Simulation summary

rev-vdW-DF2 gives InCdBiBr4Cl2 [C2] a volume of 34 Å³ per atom.

r2SCAN+rVV10 predicts that Tl2HgSnSe4 [I-42m] has a band centre from the valence band top (filled shells, Sn 5s) of -8.30 eV, an electrons per atom (filled shells, Sn 5p) of 2.1, an electrons per atom (filled shells, Se 4p) of 4.6 and a band centre from the valence band top (filled shells, Se 4p) of -2.47 eV.

r2SCAN predicts that NbSbO5 [C2/c] has a mean electron mass of 0.76 electron masses.

r2SCAN gives PrNi2Bi2 [P4/nmm] an interband ε2 (0.5 eV) of 77, an interband ε2 (0.75 eV) of 45, an interband ε2 (1 eV) of 32, an interband ε2 (1.25 eV) of 19, an interband ε2 (1.5 eV) of 20 and an interband ε2 (2 eV) of 18.

r2SCAN predicts that Ca2AgFeO3Se [P4/nmm] has a gap slope with pressure of 44.1 meV/GPa, a calculated gap slope with log volume of -4.26 eV, a calculated least direct gap slope with log volume of -4.26 eV, a log moment slope with log volume of 0.16 and a hydrostatic bulk modulus of 96.7 GPa.

r2SCAN+rVV10 predicts that Sr6BiSb2P [P21/c] has an electrons per atom (filled shells, Bi 6s) of 1.8, a band centre from the valence band top (filled shells, Bi 6s) of -9.53 eV, an electrons per atom (filled shells, Bi 6p) of 5.0, a band centre from the valence band top (filled shells, Bi 6p) of -0.81 eV, an electrons per atom (filled shells, Sb 5s) of 1.8 and a band centre from the valence band top (filled shells, Sb 5s) of -7.87 eV.

AM05 gives InGaB2P4 [Amm2] a calculated band gap of 0.0 eV.

r2SCAN predicts that Ca3W3N5 [P-1] has an elastic constant (C11) of 185 GPa, an elastic constant (C12) of 73.3 GPa, an elastic constant (C13) of 77.5 GPa, an elastic constant (C22) of 196 GPa, an elastic constant (C23) of 89.3 GPa and an elastic constant (C33) of 191 GPa.

PBEsol predicts that cristobalite-type PNO [I2_12_12_1] (+1.6% uniaxial strain along [100]) has a lowest optical phonon at the zone centre (negative if imaginary) of 209.8 cm⁻¹, a mean electronic relative permittivity of 3.210 and a long-wavelength refractive index (mean over directions) of 1.792.

r2SCAN gives the 3d core orbital of thulium in Sr2TmNbO6 [Imm2] (reference: thulium, in space group 194) a binding energy shift of -1.69 eV, an initial state part of the shift of -4.38 eV and a screening part of the shift of 2.70 eV.

r2SCAN+rVV10 gives NdCuTe2 [P2_1/c] a density of 7.13 g/cm³ and an energy above competing phases of 35 meV/atom.

r2SCAN gives Y3AuGa3Ge2 [P-62m] a resistivity times mean free path along worst axis of 22.6 ×10⁻¹⁶ Ω m².

HSE06 predicts that Cd6S2SeTe3 [P3m1] (-1.6% biaxial strain in the (10-10) plane) has a volume of 30 Å³ per atom.

r2SCAN+SOC gives ZrP2S6 [P4_2/m] a undoped conductivity over relaxation time (a, 900 K) of 4.5e-05 ×10¹⁸ per Ω m s and a undoped conductivity over relaxation time (c, 900 K) of 9.1e-05 ×10¹⁸ per Ω m s.

Measurements on Ba3Mn2O8 (R-3m) find a volume of 15.53 Å³/atom (295 K, diffraction). r2SCAN+U predicts that barium manganate(V) [R-3m] has a volume of 16 Å³ per atom.

r2SCAN predicts that Sc4PN2 [Cmcm] has a resistivity times mean free path along worst axis of 34.3 ×10⁻¹⁶ Ω m² and a spin polarisation of current of 28 %.